{"formula": "trigonal SnGeF₆", "sg": "#143", "xc": "r2SCAN", "crystallographic density Dx [g cm⁻³]": 4.38, "cohesive energy of the solid [eV/atom]": 4.11}
{"formula": "Sr3Mg5Hg6Te2", "sg": "R-3m", "xc": "r2SCAN+rVV10", "crystallographic density Dx [g cm⁻³]": 7.26, "signed distance to the hull of all other phases (positive above) [meV per atom]": 21, "cohesive energy of the solid [eV/atom]": 2.25, "DOS at the Fermi level [per eV per atom]": 0.23}
{"formula": "trigonal Zn₂STe", "sg": "#156", "case": "biaxially strained by -2% in the (0001) plane", "xc": "PBEsol", "Hill shear modulus [GPa]": 27.22, "Hill Young's modulus EH [GPa]": 72.09, "elastic constant C11 [GPa]": 108.3, "elastic constant C12 [GPa]": 51.37, "elastic constant C13 [GPa]": 40.71, "elastic constant C33 [GPa]": 132.7}
{"formula": "HgCdAsI", "sg": "Pmma", "xc": "r2SCAN+rVV10", "crystallographic density Dx [g cm⁻³]": 6.48, "signed distance to the hull of all other phases (positive above) [meV per atom]": 16, "cohesive energy of the solid [eV/atom]": 1.95}
{"formula": "NaCrTcO4", "sg": "Cm", "xc": "r2SCAN+U", "calculated smallest valence-to-conduction band separation at the same k-point [eV]": 1.60}
{"formula": "orthorhombic CrLiF₄", "sg": "#65", "xc": "r2SCAN", "crystallographic density Dx [g cm⁻³]": 3.54, "signed distance to the hull of all other phases (positive above) [meV per atom]": 12, "cohesive energy of the solid [eV/atom]": 4.56}
{"formula": "defect chalcopyrite Ga₂CdSe₄", "xc": "PBEsol+D3", "electron effective mass [m_0]": 0.13, "expt.": "electron mass = 0.14 m_e (single crystal, 13 K, analysis of measured exciton spectra)"}
{"formula": "LiNiPtGa4", "sg": "P4/mmm", "case": "neutral Li vacancy", "xc": "r2SCAN", "E_f(VX) for the least electronegative element X [eV]": 1.03, "change in net spin moment caused by a single vacancy [μ_B]": 0.00}
{"formula": "TlReO4", "sg": "I41/a", "xc": "GLLB-SC", "calculated difference between the direct and fundamental band gaps (GLLB-SC) [eV]": 0.06}
{"formula": "PbThI6", "sg": "P-31c", "xc": "r2SCAN+rVV10", "crystallographic density Dx [g cm⁻³]": 5.62, "signed distance to the hull of all other phases (positive above) [meV per atom]": 39, "cohesive energy of the solid [eV/atom]": 3.38}
{"formula": "isoferroplatinum (Pt₃Fe)", "xc": "PBE", "largest local moment [μ_B]": 3.32, "magnetization [T]": 0.00, "absolute value of the spin polarization at EF [%]": 0.0, "lowest energy among non-FM spin configurations, referenced to FM [meV per magnetic atom]": -76, "expt.": "ordered moment = 3.3 μB (Cu3Au type, for Fe, atomically ordered, neutron diffraction); Pt3Fe (disordered, Fm-3m): saturation moment per atom = 1 μB (disordered by plastic deformation, 24.9 at.% Fe)"}
{"formula": "monoclinic MgSO₄·H₂O", "sg": "#15", "xc": "r2SCAN", "bulk modulus K [GPa]": 58, "expt.": "bulk modulus = 48.1 GPa (high-pressure XRD)"}
{"formula": "rhombohedral Si₂B₃P₃", "sg": "#160", "xc": "r2SCAN", "net spin moment [Bohr magnetons per atom]": 0.00}
{"formula": "SrBiI", "sg": "P4/nmm", "case": "wavelength: 633, thickness: 10", "xc": "PBEsol, for the best-conducting or the mean polarisation", "ħω_p of the lowest plasmon (most conductive polarisation or polarisation average) [eV]": 2.33}
{"formula": "monoclinic V₂Si₂O₇", "sg": "#12", "xc": "PBE", "largest local moment [μ_B]": 1.58, "magnetization [T]": 0.39, "absolute value of the spin polarization at EF [%]": 100, "lowest energy among non-FM spin configurations, referenced to FM [meV per magnetic atom]": 7}
{"formula": "tetragonal Tc₂V₃", "sg": "#123", "xc": "r2SCAN", "crystallographic density Dx [g cm⁻³]": 8.58, "signed distance to the hull of all other phases (positive above) [meV per atom]": 29, "cohesive energy of the solid [eV/atom]": 5.70, "DOS at the Fermi level [per eV per atom]": 0.45}
{"formula": "orthorhombic CuAl₂(001) surface", "sg": "#71", "case": "d_slab = 8.3 Å", "xc": "PBEsol", "mean distance to the closest neighbouring atom [Å]": 2.656, "film thickness (nucleus to nucleus) [Å]": 6.806, "shortest interatomic distance [Å]": 2.652}
{"formula": "trigonal SbTeCl", "sg": "#156", "xc": "r2SCAN+D4", "formation energy per atom [eV/atom]": -0.55}
{"formula": "hexagonal Bi₂ScLa₃Sb₃", "sg": "#193", "xc": "r2SCAN+rVV10", "cell volume per atom [Å^3/atom]": 29.3}
{"formula": "BiHfCl", "case": "two-dimensional structure, ε_biax = +2% in plane", "xc": "PET-OMat-S (machine-learned potential)", "lowest zone-center optical phonon frequency (negative if imaginary) [cm^-1]": 33.13}
{"formula": "hexagonal SiC", "sg": "#194", "xc": "PBEsol", "crystallographic density Dx [g cm⁻³]": 3.993, "mean distance to the closest neighbouring atom [Å]": 2.028, "a-axis lattice constant [Å]": 2.852, "unit-cell parameter c [Å]": 4.735, "d_min(Si–any atom) [Å]": 2.028, "expt.": "SiC (α, P63mc): density = 3.2 g/cm³ (ceramic, sintered)"}
{"formula": "rhombohedral GaScN₂", "sg": "#166", "xc": "optB86b-vdW", "cell volume per atom [Å^3/atom]": 10.4}
{"formula": "trigonal Cd₂Pd₃Zr", "sg": "#164", "xc": "r2SCAN", "cell volume per atom [Å^3/atom]": 17.4}
{"formula": "rhombohedral AgMg", "sg": "#166", "xc": "PW91", "average DOS within approximately ±0.4 eV of the Fermi level [states/eV per atom]": 0.287}
{"formula": "VCl3", "sg": "R-3c", "xc": "r2SCAN+U+rVV10", "crystallographic density Dx [g cm⁻³]": 3.12, "expt.": "VCl3 (R-3): density = 2.82 g/cm³ (293 K, pyknometry)"}
{"formula": "rhombohedral ZrLaSe₂", "sg": "#166", "xc": "r2SCAN", "formation energy per atom [eV/atom]": -1.72}
{"formula": "rhombohedral YInB₂O₆", "sg": "#148", "xc": "r2SCAN+rVV10", "formation energy per atom [eV/atom]": -2.86}
{"formula": "Ga₂SeS", "case": "two-dimensional structure", "xc": "HSE06@PBE", "calculated direct gap Eg,dir [eV]": 2.975}
{"formula": "cubic MnNiLa₂O₆", "sg": "#225", "xc": "r2SCAN", "largest local moment [μ_B]": 2.63, "magnetization [T]": 0.51, "lowest energy among non-FM spin configurations, referenced to FM [meV per magnetic atom]": 18, "expt.": "MnNiLa2O6 (P21/c): saturation moment per atom = 0.439 μB (polycrystal, 5 K, magnetization up to 5 T); MnNiLa2O6 (double perovskite): ordered moment = 3 μB (ceramic, for Mn, neutron diffraction)"}
{"formula": "orthorhombic NH₄Cl₃", "sg": "#62", "xc": "optB86b-vdW", "cell volume per atom [Å^3/atom]": 14.5}
{"formula": "Mg2PbBi2", "sg": "P-3m1", "xc": "r2SCAN+rVV10", "net spin moment [Bohr magnetons per atom]": 0.00}
{"formula": "tetragonal NaKH₂", "sg": "#123", "xc": "PBEsol", "crystallographic density Dx [g cm⁻³]": 1.457, "mean distance to the closest neighbouring atom [Å]": 2.630, "average distance d_avg from Na to the 6 nearest atoms [Å]": 2.634, "average distance d_avg from K to the 6 nearest atoms [Å]": 2.634}